1. CuZnY<sub>2</sub> in Fm-3m: GGA-PBE density 5.788 g/cm³, mean distance to the nearest neighbour 3.057 Å, lattice constant a 7.061 Å, mean distance from Zn to its 8 nearest neighbours 3.057 Å, mean distance from Cu to its 8 nearest neighbours 3.057 Å
2. Zn<sub>2</sub>STe in R3m, uniaxially strained by -1% along [0001]: HSE06@PBE calculated band gap 1.16 eV; vs observed: unstrained ZnS0.5Te0.5 (alloy): band gap 2.36 eV
3. SrPbBi in P63/mmc: r²SCAN ratio of the second-greatest to the greatest of the three principal plasma energies 0.55
4. YLuTe<sub>3</sub> in R-3: HSE calculated band gap 1.56 eV
5. GaInS<sub>2</sub> in P-6m2, Zn-for-Ga substitution (ZnGa), 1 in every 8 substituted: HSE (remark: doubtful: the moment doesn't fit the electron count, so bands are partly filled on this k-mesh) calculated widest gap near the Fermi level 1.423 eV, calculated gap between filled and empty levels 0.000 eV, net spin moment of the cell 0.500 μB, largest spin moment on one atom 0.084 μB
6. MoZr<sub>2</sub>O<sub>6</sub>F<sub>2</sub> in Cmm2: r²SCAN+rVV10 magnetic moment 0.00 μB per atom
7. HfZr3N4 in P-6m2: r²SCAN volume 11.9 Å³ per atom
8. NiCs<sub>3</sub>GeO<sub>5</sub> in Cm: r²SCAN+U (remark: the magnetic order is undecided) largest atomic moment 0.82 μB, magnetisation 0.05 T, lead of parallel spins over the best other order 0.0 meV per magnetic atom
9. AlGa<sub>2</sub>P<sub>2</sub>Sb in Cm: GGA-PBEsol volume 22.7 Å³ per atom
10. PbCaBa<sub>2</sub>F<sub>8</sub> in I4/mmm: r²SCAN density 5.34 g/cm³, energy above competing phases 35 meV/atom, cohesive energy 5.09 eV/atom
11. Sr2ZnTeO6 in R-3m: r²SCAN density 5.86 g/cm³, energy above competing phases 69 meV/atom, cohesive energy 4.61 eV/atom
12. NbSrO<sub>3</sub>F in Cmc2<sub>1</sub>: GGA-PBEsol magnetic moment 0.00 μB per atom
13. Zn<sub>2</sub>HgSSe<sub>2</sub> in I-4m2: PBE+D4 hole mass (harmonic mean over directions) 0.127 m_e
14. IrI2F2 in Cmmm: r²SCAN, from the optical spectrum plasma energy of the free electrons 3.17 eV
15. Mg<sub>2</sub>CaAs<sub>2</sub> in P-3m1, under biaxial strain of +1.5% in the (0001) plane: GGA-PBEsol calculated smallest direct gap 1.376 eV
16. Be<sub>2</sub>Zr<sub>3</sub>C<sub>4</sub> in R-3m: r²SCAN bulk modulus 223 GPa
17. PbCdLi<sub>2</sub>(1 0 0) surface in F-43m: r²SCAN surface energy 0.53 J/m²
18. Al<sub>2</sub>Ga<sub>2</sub>InSb<sub>5</sub>(11-20) surface in R3m, 8.8 Å thick film: r²SCAN calculated band gap 0.98 eV
19. Au<sub>2</sub>Lu in I4/mmm: GGA-PBEsol density 16.33 g/cm³, mean distance to the nearest neighbour 2.931 Å, lattice constant a 3.617 Å, lattice constant c 8.843 Å, mean distance from the Lu site to its 10 nearest neighbours 2.949 Å; vs observed: a = 3.623, c = 8.875 Å (MoSi2 type)
20. SnCoKO<sub>4</sub> in P2/c: r²SCAN+U formation energy -1.68 eV per atom
21. Sr2MgWO6 in Fm-3m: r²SCAN calculated least direct gap 3.39 eV; vs observed: Sr2MgWO6 (I4/m): optical gap 3.6 eV (onset of absorption, approximate)
22. In<sub>7</sub>Nb<sub>2</sub>C in P-3m1: r²SCAN, from the optical spectrum plasma energy of the free electrons 5.18 eV
23. IrY<sub>2</sub>LaCl<sub>3</sub> in P2<sub>1</sub>/m: r²SCAN+rVV10 density 5.23 g/cm³, cohesive energy 5.36 eV/atom, states at Fermi level 0.376 per eV per atom
24. CrLuSe<sub>3</sub> in Fddd: r²SCAN+rVV10 magnetic moment 0.60 μB per atom
25. IrNiSr<sub>2</sub>O<sub>6</sub> in Fm-3m: r²SCAN largest atomic moment 1.71 μB, magnetisation 0.00 T, lead of parallel spins over the best other order -1 meV per magnetic atom
26. PdCoK<sub>2</sub>F<sub>6</sub> in R32: r²SCAN+U volume 14.4 Å³ per atom
27. tetragonal ZrO<sub>2</sub>, uniaxially strained by +1% along [110]: GGA-PBE lattice constant a 3.634 Å, lattice constant c 5.276 Å, density 5.872 g/cm³, mean distance to the nearest neighbour 2.081 Å, shortest distance from O to its first shell of neighbours 2.081 Å, longest distance from O to its first shell of neighbours 2.081 Å; vs observed: unstrained ZrO2 (P42/nmc): a = 3.599, c = 5.159 Å (powder X-ray diffraction); unstrained ZrO2 (tetragonal, P42/nmc): density 6.1 g/cm³ (theoretical density)
28. SrBaS<sub>2</sub> in R-3m, temperature: 300, carriers: electrons, doping: 19: r²SCAN mobility of electrons at 300 K by AMSET along the second-best axis 28 cm²/(V s), share of polar phonons in the pure crystal's scattering of electrons at 300 K 98 %, rate at which polar phonons scatter electrons in the pure crystal at 300 K 142.7 per ps, mobility with 10¹⁹ electrons per cm³ at 300 K by AMSET 57 cm²/(V s), conductivity with 10¹⁹ electrons per cm³ at 300 K by AMSET 91 S/cm, peak figure of merit with electrons at 300 K for an assumed lattice 0.38
29. Sc2RuOs in Fm-3m: r²SCAN volume 16.4 Å³ per atom
30. HfC in Immm: r²SCAN density of states within about 0.4 eV of the Fermi level 0.125 states/eV per atom
31. Mo<sub>3</sub>MgNa<sub>4</sub>O<sub>12</sub> in Ia-3, interstitial Na (Na<sub>i</sub>): r²SCAN binding energy of one added Na atom -0.07 eV, voltage for one added Na atom -0.07 V, volume that one added Na atom takes up 7.3 Å³, change of the cell's net moment with one Na atom added 1 μB, voltage at which the first Na enters -0.07 V
32. CdTl<sub>2</sub>Ca<sub>3</sub> in P-3m1: optB88-vdW formation energy -0.48 eV per atom